compound, symmetry, case, method, remark, result, experiment
tetragonal F2Zn, -, -, GGA-PBEsol, -, lowest optical phonon at the zone centre (negative if imaginary) 56.45 cm⁻¹; mean lattice thermal conductivity at 300 K 7.493 W/(m K); lattice thermal conductivity across the c axis at 300 K 6.590 W/(m K); lattice thermal conductivity along the c axis at 300 K 9.300 W/(m K); mean lattice thermal conductivity at 300 K with a single isotope of each element 7.567 W/(m K), -
ILi2O6Sc, "R3, No. 146", "point defect Vac_Li, site 3a at 0 0 0.49", r²SCAN with HSE06 band edges, further charges may be stable, zero phonon line (electron capture at charge 0) 3.46 eV; relaxation energy (electron capture at charge 0) 1.23 eV; mean phonon energy (electron capture at charge 0) 62 meV; lower bound on the Huang Rhys factor (electron capture at charge 0) 19.7; classical barrier to nonradiative capture (electron capture at charge 0) 1.02 eV; emission peak if radiative (electron capture at charge 0) 2.24 eV, -
cotunnite-type CaH2, -, self-localized hole, r²SCAN, -, trapping energy 0.31 eV; level above valence band 2.81 eV; distortion energy 2.50 eV, -
Bi3MnO7, "Pm, No. 6", -, r²SCAN+U, -, mean Bader charge (Bi) 2.07 e; mean Bader charge (Mn) 2.02 e; mean Bader charge (O) -1.18 e, -
huntite-type B4Fe3GdO12, -, -, HSE, -, sizes of the largest moments within atomic spheres (Gd) 6.91 μB; sizes of the largest moments within atomic spheres (Fe) 4.08 μB, -
Ca2OTe, "P4/nmm, No. 129", -, r²SCAN, -, mean electron mass 0.36 electron masses, -
Ca3O6Sb, "C2/m, No. 12", -, r²SCAN, -, mean Bader basin volume (Ca) 12.2 Å³; mean Bader basin volume (Sb) 8.8 Å³; mean Bader basin volume (O) 15.2 Å³, -
SbSnZn4, "P4/mmm, No. 123", -, revTPSS, -, energy of formation 0.18 eV per atom, -
Al17C18CoZr36, "Amm2, No. 38", -, r²SCAN, -, density 5.34 g/cm³; energy above competing phases 69 meV/atom; cohesive energy 6.38 eV/atom; states at Fermi level 0.33 per eV per atom, -
CaF4Gd2S2, "I4/mmm, No. 139", -, r²SCAN, -, field gradient Vzz (Ca) -0.28 ×10²¹ V/m²; field gradient's asymmetry (Ca) 0.00; quadrupole coupling size (Ca) 0.275 MHz; highest NQR line (Ca) 0.059 MHz; field gradient Vzz (Gd) 3.90 ×10²¹ V/m²; field gradient's asymmetry (Gd) 0.01, -
Cs2CuSbCl6, Fm-3m, 121Sb Mössbauer spectrum, r²SCAN+rVV10, -, isomer shift against InSb (Sb) -9.96 mm/s; quadrupole coupling (Sb) 0.00 mm/s, -
CoNi2Sb, "P4/mmm, No. 123", -, r²SCAN, -, volume 12.7 Å³ per atom, -
tetragonal CuInSe2 (110) covered by tetragonal PrOCl (001), -, -, r²SCAN+rVV10 with HSE06 band edges, 4f levels left out, valence offset (film less substrate) -2.58 eV; conduction offset (film less substrate) 2.57 eV, -
Cu2YZr, "P4/mmm, No. 123", -, r²SCAN, -, nearest neighbours (Zr–Cu) 2.78 Å; nearest neighbours (Y–Cu) 3.06 Å, -
BeCdSe2, "Pna21, No. 33", "point defect Vac_Se, site 4a at 0.11 0.15 0.6, in the growth that favours it most", r²SCAN with HSE06 band edges, -, formation energy with Fermi level in mid gap 1.63 eV, -
La3O10Tc2, "C2/m, No. 12", -, r²SCAN, -, mean Bader charge (La) 2.23 e; mean Bader charge (Tc) 2.32 e; mean Bader charge (O) -1.13 e, -
Fe3NiP8, "P2/m, No. 10", -, r²SCAN, -, largest spin moment within a sphere 0.60 μB, -
(100) ordered Cd0.25Zn0.75Se surface, "Pmn21, No. 31", -, r²SCAN+rVV10, -, surface energy 0.48 J/m², -
MgGa4O7, C2/c, "interstitial Mg, in the growth that favours it most", r²SCAN with HSE06 band edges, further charges may be stable, formation energy with Fermi level in mid gap -1.00 eV, -
BiHg2O6Sb, "R-3, No. 148", -, r²SCAN, doubtful: two programs disagree under PBEsol, extinction coefficient at 589 nm 0.010, -
melt-quenched amorphous (HfO2)0.8(Y2O3)0.081(SiO2)0.119, -, -, r²SCAN+rVV10, a learned potential made the glass; this method failed its lab check; its conductivities tend to be low, Allen-Feldman thermal conductivity (600 K) 0.926 W/(m K), -
(001) AsErOZn surface, "P4/nmm, No. 129", "half a layer of Zn termination above As, from the bulk band edges", HSE, 4f levels left out, surface electron affinity 3.15 eV, -
melt-quenched amorphous Ge16Sb48Te36, -, -, r²SCAN+rVV10, a learned potential made the glass, density 5.795 g/cm³; Young's modulus 24.945 GPa; mean coordination 2.923; mean bond length 2.808 Å; formation energy 0.074 eV/atom, -
LuCo2Ge2, I4/mmm, -, r²SCAN, -, permittivity at 633 nm (ε1) -0.44; permittivity at 633 nm (ε2) 14, -
SeV, "Cmcm, No. 63", -, GGA-PBEsol, -, volume 16.8 Å³ per atom, SeV (P63/mmc): volume = 16.59 Å³/atom (diffraction)
ordered Mg0.4Cd0.2Zn0.4Te, "I-4m2, No. 119", hole transport, r²SCAN+SOC, -, highest power factor over relaxation time (300 K) 5.2 ×10¹⁰ W/(m K² s); highest power factor over relaxation time (600 K) 14 ×10¹⁰ W/(m K² s); highest power factor over relaxation time (900 K) 23 ×10¹⁰ W/(m K² s), -
Hf4C2S, R-3m, -, r²SCAN, -, interband ε2 (0.5 eV) 11; interband ε2 (0.75 eV) 14; interband ε2 (1 eV) 35; interband ε2 (1.25 eV) 31; interband ε2 (1.5 eV) 28; interband ε2 (2 eV) 14, -
manganochromite (Cr2MnO4), -, -, r²SCAN+U, -, magnetisation 0.15 T, saturation moment per atom = 0.1714 μB (net low-temperature moment based on neutron diffraction)
Mg2O7V2, "C2/c, No. 15", -, r²SCAN shifted to the HSE06 gap, -, refractive index at 589 nm (nearly perpendicular to the bc plane) 1.91; refractive index at 589 nm (at 4° from c) 1.99; refractive index at 589 nm (along b) 1.99, -
KORb, "F-43m, No. 216", -, PET-OMat-S (machine-learned potential), -, volume 24.9 Å³ per atom, -
MgSe3Zn2, "Cc, No. 9", "point defect Se_Zn, site 4a at 0.0 0.42 0.0", r²SCAN with HSE06 band edges, -, zero phonon line (hole capture at charge -1) 1.89 eV; relaxation energy (hole capture at charge -1) 0.83 eV; mean phonon energy (hole capture at charge -1) 15 meV; lower bound on the Huang Rhys factor (hole capture at charge -1) 56.1; classical barrier to nonradiative capture (hole capture at charge -1) 0.34 eV; emission peak if radiative (hole capture at charge -1) 1.06 eV, -
Br4LiY, "C2/m, No. 12", -, HSE06+D3, -, mean distance from the Br site to its 3 nearest neighbours 2.788 Å, -